crystal, symmetry, system, theory, remark, result, experiment
Ca2ZrIr4Ga3, P-4m2, -, r2SCAN, -, mean imaginary dielectric constant ε₂ due to interband transitions at wavelengths of 800 to 2500 nm 26, -
ordered Sn₀.₅Si₀.₅Se₂, P4̄2c, positive charge carriers (holes), r2SCAN with spin–orbit coupling, "The undoped crystal's own electrons and holes change the coefficient by 10 μV/K or more up to 10¹⁸ per cm³ at 600 K and up to 10¹⁹ at 900 K, and the second set's often at heavier doping and lower temperature too. Those values, of which some even have their sign reversed, hang on the gap, and on giving electrons and holes the same relaxation time. r2SCAN usually makes a gap too narrow. HSE06 gives these bands a gap of 1.22 eV", thermoelectric power at 600 K and a carrier density of 1e+18 cm⁻³ 645 μV/K; thermoelectric power at 600 K and a carrier density of 1e+19 cm⁻³ 551 μV/K; thermoelectric power at 600 K and a carrier density of 1e+20 cm⁻³ 354 μV/K; thermoelectric power at 600 K and a carrier density of 1e+21 cm⁻³ 158 μV/K, -
lanthanum indate, P6₃cm, "neutral In monovacancy, at the In-rich extreme", r2SCAN, -, E_f (unrelaxed) 9.84 eV; total magnetic moment change ΔM 1 μ_B, -
Ca2ZnPN, P21/m, holes, HSE06 with spin–orbit coupling, -, thermoelectric power at 900 K and a carrier density of 1e+18 cm⁻³ 595 μV/K; thermoelectric power at 900 K and a carrier density of 1e+19 cm⁻³ 398 μV/K; thermoelectric power at 900 K and a carrier density of 1e+20 cm⁻³ 211 μV/K; thermoelectric power at 900 K and a carrier density of 1e+21 cm⁻³ 62 μV/K, -
Li₃PTeSe₃, Cm, (100)-plane biaxial strain: +1.5%, r2SCAN, -, min. optical phonon freq. at Γ (imag. as negative) 47.24 1/cm; average ε∞ 5.095; orientationally averaged refractive index in the long-wavelength limit 2.257, -
Zr₂VN₂, C2/m, -, r2SCAN, -, optical absorption per unit volume of a small spherical particle in water between 400 and 700 nm 15 μm²/μm³; optical absorption per unit volume of a small spherical particle in water between 700 and 1350 nm 5.6 μm²/μm³, -
La₂Ir₄CuGa₃, P4̄m2, -, r2SCAN, -, DOS(EF) (with SOC) 0.38 per eV per atom, -
Zn2In2GaGe, P-1, P-1 order with 67% unlike pairs, PBEsol, -, isotropic aggregate VP 3.398 km s⁻¹; shear sound speed (polycrystalline) 1.547 km s⁻¹; θD^el 193.0 K, -
AgScCr₂O₈·2H₂O, P1̄, -, r2SCAN, -, ε_inf 4.07; ionic dielectric constant ε_ion 7.27; refractive index 2.02; birefringence Δn 0.198; reflectivity below the band gap 0.114; high-frequency polarizability α∞ 24.2 Å³ per formula unit, -
ZnO, R3m, -, r2SCAN, -, volume 12 Å³ per atom, "ZnO (P63mc): volume 11.90 Å³/atom (293 K, diffraction)"
LaBi3Te6, P21/m, -, "AMSET without the carriers' screening of phonons (r2SCAN's bands fitted to HSE06's, with spin-orbit coupling)", -, "polar optical phonon (POP) fraction of intrinsic electron scattering at 900 K 98 %; ratio of the maximum n-type power factor along the best axis to the worst-axis power factor at the same carrier concentration (AMSET, 900 K) 3.2; peak n-type thermoelectric power factor S²σ at 900 K along the most favorable axis, from AMSET 8.0 μW/(cm K²); AMSET n-type conductivity at 900 K for n = 10¹⁹ cm⁻³ 55 S/cm; AMSET-calculated mobility at 900 K for an electron concentration of 10¹⁹ cm⁻³ 11 cm2/V·s", -
Ni3P, Pnma, "(110) surface, no spin", r2SCAN+rVV10, -, surface energy 2.0 J m-2, -
CoNiAgIr, Pmm2, -, SevenNet-l3i5 (machine-learned potential), -, min. optical phonon freq. at Γ (imag. as negative) 62.81 1/cm, -
Ag2CdF6, P-1, -, r2SCAN, -, volume 14 Å³ per atom, -
scandium vanadate, Cmcm, "Sc monovacancy, optimal growth conditions for forming the defect", r2SCAN with HSE06 band edges, further charges may be stable, E_form (EF at midgap) 4.02 eV, -
ordered Hf₀.₅Ti₀.₅FeCoAl, P4̄m2, -, r2SCAN, -, elastic tensor component C11 386 GPa; elastic tensor component C12 103 GPa; elastic tensor component C13 107 GPa; elastic tensor component C33 386 GPa; elastic tensor component C44 141 GPa; elastic tensor component C66 141 GPa, -
Tl2Mn(SO4)2·6H2O, P21/c, -, r2SCAN+U+rVV10, -, computed smallest direct gap 3.80 eV; computed electronic band gap Eg with SOC included 3.53 eV, -
HfIr₂Zn, Fm3̄m, -, rVV10, -, electronic density of states near the Fermi level (within about 0.2 eV) 0.145 states/eV per atom, -
HfCuAl₂, Cmcm, -, r2SCAN, -, optical absorption per unit volume of a small spherical particle in water between 400 and 700 nm 13 μm²/μm³; optical absorption per unit volume of a small spherical particle in water between 700 and 1350 nm 5.4 μm²/μm³, -
Zn₅Ga, P6̄2m, -, r2SCAN, -, Im ε_inter at ħω = 0.5 eV 62; Im ε_inter at ħω = 0.75 eV 28; Im ε_inter at ħω = 1 eV 35; Im ε_inter at ħω = 1.25 eV 31; Im ε_inter at ħω = 1.5 eV 38; Im ε_inter at ħω = 2 eV 56, -
GdNb2O6, P-1, -, r2SCAN, -, elastic tensor component C45 16.2 GPa; elastic tensor component C46 -0.9 GPa; elastic tensor component C56 -10.2 GPa, -
Y₂Ni₃Ge, P6₃/mmc, -, r2SCAN, -, electric field gradient Vzz at Y 0.31 ×10²¹ V/m²; EFG asymmetry parameter η at the Y site 0.00; electric field gradient Vzz at Ni 1.78 ×10²¹ V/m²; EFG asymmetry parameter η at the Ni site 0.14; magnitude of CQ(Ni) 6.98 MHz; Ni NQR frequency ν_NQR (highest line) 3.50 MHz, -
LaCuO₃(011̄2)/tetragonal BaTiO₃(110) interface, -, -, r2SCAN+rVV10, -, shortest distance across the interface 1.90 Å; interface dipole potential step ΔV -2.82 eV, -
Sr₂(CN₂)Cl₂, C2/m, O incorporated on the N sublattice, r2SCAN with HSE06 band edges, further charges may be stable, luminescence band width at 300 K for capture of a hole by the defect with charge 0 1.11 eV, -